DFT results

DFT-r2SCAN run on cubic Sr2ScSnO6 in Fm-3m, no. 225 finished: Fermi-level DOS including spin-orbit effects = 0.44 per eV per atom
rVV10 run on trigonal Mo2VSnS8 in P3m1, no. 156, indium replacing molybdenum (site 1 of 2), substitution level 1/6 finished: D(E) averaged from about 0.4 eV below to about 0.4 eV above EF = 0.355 states/eV per atom, near-EF spin polarization = -13.06 %, largest on-site spin moment = 0.855 Bohr magnetons
DFT-r2SCAN run on tetragonal La2CoGaC in P4/mmm, no. 123 (remark: metallic, and in good metals electrons carry most of the heat) finished: K/G = 1.88, longitudinal wave speed cL = 4.67 km/s, transverse speed of sound = 2.60 km/s, average sound speed v_avg = 2.90 km/s, Debye temp. = 311 K, amorphous limit of the lattice thermal conductivity = 0.71 W/m-K
DFT-r2SCAN run on tetragonal MnPd6Cu in P4/mmm, no. 123 finished: largest on-site spin moment (sphere-integrated) = 4.17 Bohr magnetons
BLYP run on tetragonal LaOCl in P4/nmm finished: ΔEf = -3.26 eV atom⁻¹; vs experiment: formation enthalpy = -243.8 kcal/mol (298 K)
DFT-r2SCAN run on cubic TiNiSi in F-43m, no. 216 finished: mean Ti Bader volume = 9.8 Å³, mean Ni Bader volume = 15.3 Å³, mean Si Bader volume = 17.4 Å³
r2SCAN+rVV10 run on monoclinic Na2InNpSe4 in P2/m, no. 10 finished: Drude plasma frequency = 1.56 eV, √⟨v_F²⟩ = 4.24 ×10⁵ m/s, product of resistivity and mean free path = 89.7 ×10⁻¹⁶ Ω m², min. plasma freq. = 0.68 eV, maximum plasma frequency = 2.00 eV, product of resistivity and electron mean free path along the most favourable axis = 49.1 ×10⁻¹⁶ Ω m²
DFT-HSE06 run on RbLi2TeI in I4mm finished: calculated lowest direct bandgap = 3.63 eV, calculated band gap in the presence of spin-orbit coupling = 3.35 eV, calculated smallest direct gap including spin–orbit coupling (SOC) = 3.37 eV
r2SCAN+rVV10 run on monoclinic C6H12CuN2O4 in P21/c, no. 14 finished: principal component of the electric field gradient at the nitrogen site = -6.71 ×10²¹ V/m², EFG asymmetry parameter η at the N site = 0.40, abs(CQ) for N = 3.32 MHz, highest NQR transition frequency for N = 2.82 MHz, principal component of the electric field gradient at the copper site = -9.69 ×10²¹ V/m², EFG asymmetry parameter η at the Cu site = 0.33
OFR2 run on orthorhombic Ta2MnVPt4 in Cmmm, no. 65 (remark: doubtful) finished: net magnetic moment μ = 0.21 μ_B/atom
DFT-r2SCAN run on NiRh3 in Pmmm finished: net magnetic moment μ = 0.41 μ_B/atom
DFT-r2SCAN run on orthorhombic Nb12Ga3Sn in Pmmm, no. 47 finished: Fermi-level DOS including spin-orbit effects = 1.34 per eV per atom
DFT-r2SCAN run on Ba3Sn2N2 in P21/m finished: crystallographic density Dx = 5.50 g/cc, energy relative to competing phases = 77 meV per atom, atomization energy per atom = 3.85 eV atom⁻¹, DOS at EF = 0.18 per eV per atom
DFT-r2SCAN run on monoclinic Sr2ZnPtO6 in P21/c, no. 14 finished: Zn 3d PDOS per atom integrated over occupied states = 9.9, zinc 3d band centre (filled states only, Fermi level at zero) = -4.90 eV, Pt 5d PDOS per atom integrated over occupied states = 7.1, platinum 5d band centre (filled states only, Fermi level at zero) = -5.17 eV, O 2p PDOS per atom integrated over occupied states = 5.1, oxygen 2p band centre (filled states only, Fermi level at zero) = -2.58 eV
r2SCAN+rVV10 shifted to the HSE06 gap run on triclinic C11H14AuCl4NOS in P-1, no. 2 finished: RI at 589 nm (vibration direction 35° from a) = 1.61, refractive index for 589 nm light polarised at an angle of 43° to the b-axis = 2.01, refractive index for 589 nm light polarised at an angle of 47° to the b-axis = 2.08
DFT-PBEsol run on orthorhombic Ga3AlAs2Sb2 in Pmm2, no. 25, under biaxial strain of +1.6% in the (100) plane finished: calculated energy gap = 0.00 eV
r2SCAN+U run on triclinic TiV(PO4)2 in P1, no. 1 finished: ΔEf = -2.72 eV atom⁻¹
WC run on cubic BaWSe3 in Pm-3m, no. 221 finished: D(E) averaged from about 0.2 eV below to about 0.2 eV above EF = 0.530 states/eV per atom
HSE06 with spin–orbit coupling run on monoclinic La3ONSe2 in C2/m, no. 12, p-type conduction finished: thermopower S with 1e+18 carriers/cm³ at 300 K = 623 uV/K, thermopower S with 1e+19 carriers/cm³ at 300 K = 426 uV/K, thermopower S with 1e+20 carriers/cm³ at 300 K = 235 uV/K, thermopower S with 1e+21 carriers/cm³ at 300 K = 83 uV/K
DFT-PBEsol run on CsK3H4 in I4/mmm, at 4.5 GPa finished: lowest ω_opt(Γ) (< 0 if imaginary) = 18.24 cm⁻¹, average high-frequency dielectric constant = 3.273, n∞ (orientational average) = 1.809, birefringence (ne − no) = -0.008
DFT-PBEsol run on tetragonal Nd2PSb in P4/mmm, no. 123 (remark: not the ground state; doubtful) finished: c-axis length = 6.073 angstrom, mean distance between the neodymium site and the 6 closest atoms = 3.030 angstrom
r2SCAN+rVV10 run on tetragonal TlGaTe2 in I4/mcm, no. 140 finished: atomic volume = 30.8 Å³/atom; vs experiment: volume = 30.48 Å³/atom (diffraction)
r2SCAN with spin–orbit coupling run on monoclinic CaAg2(SeO3)2 in C2/m, no. 12 finished: spin splitting of the valence band = 0.00 meV, spin-splitting parameter α of the valence band = 0.00 eV Å, spin-splitting energy ΔE (CB) = 0.00 meV, linear spin-splitting coefficient of the conduction band = 0.00 eV Å
DFT-HSE06 run on monoclinic Ru2Co in C2/c, no. 15 (remark: doubtful: the cell isn't fully relaxed) finished: ΔEf = 0.12 eV atom⁻¹
DFT-r2SCAN run on monoclinic PtAg2Ga8 in C2/m, no. 12 finished: ε″ (interband, 0.5 eV) = 106, ε″ (interband, 0.75 eV) = 69, ε″ (interband, 1 eV) = 50, ε″ (interband, 1.25 eV) = 42, ε″ (interband, 1.5 eV) = 42, ε″ (interband, 2 eV) = 36
r2SCAN+rVV10 shifted to the HSE06 gap run on C14H15BrN2O in P-1 finished: RI at 589 nm (vibration direction 33° from a) = 1.61, refractive index n for 589 nm light polarised at 46° to the c axis = 1.88, refractive index for 589 nm light polarised at an angle of 38° to the b-axis = 2.02
r2SCAN+D3(BJ)-ATM run on In2GaAl2Sb5 in R3m finished: atomic volume = 31.2 Å³/atom
r2SCAN+rVV10 run on C14H14F6N2O6S2 in P-1 finished: mean C Bader volume = 8.9 Å³, mean H Bader volume = 5.4 Å³, mean O Bader volume = 18.0 Å³, mean N Bader volume = 12.7 Å³, mean S Bader volume = 4.8 Å³, mean F Bader volume = 15.2 Å³
DFT-r2SCAN run on tetragonal LiTaO3 in P4mm, no. 99 finished: mean Li Bader volume = 3.8 Å³, mean Ta Bader volume = 9.2 Å³, mean O Bader volume = 16.1 Å³
DFT-r2SCAN run on elpasolite K2NaScF6 finished: incompressibility = 48 GPa
r2SCAN with spin–orbit coupling run on MgCd2Te3 in Cc, electrons finished: max. power factor/τ (T = 300 K) = 1.5 ×10¹⁰ W/(m K² s), max. power factor/τ (T = 600 K) = 4.0 ×10¹⁰ W/(m K² s), max. power factor/τ (T = 900 K) = 7.1 ×10¹⁰ W/(m K² s)
r2SCAN with spin–orbit coupling run on tetragonal Pt2SeS in P-4m2, no. 115, mobile electrons (remark: The undoped crystal's own electrons and holes change the coefficient by 10 μV/K or more up to 10¹⁹ per cm³ at 600 K and up to 10¹⁹ at 900 K, and the second set's often at heavier doping and lower temperature too. Those values hang on the gap, and on giving electrons and holes the same relaxation time. r2SCAN usually makes a gap too narrow. HSE06 gives these bands a gap of 1.38 eV) finished: max. power factor/τ (T = 300 K) = 8.0 ×10¹⁰ W/(m K² s), max. power factor/τ (T = 600 K) = 28 ×10¹⁰ W/(m K² s), max. power factor/τ (T = 900 K) = 54 ×10¹⁰ W/(m K² s)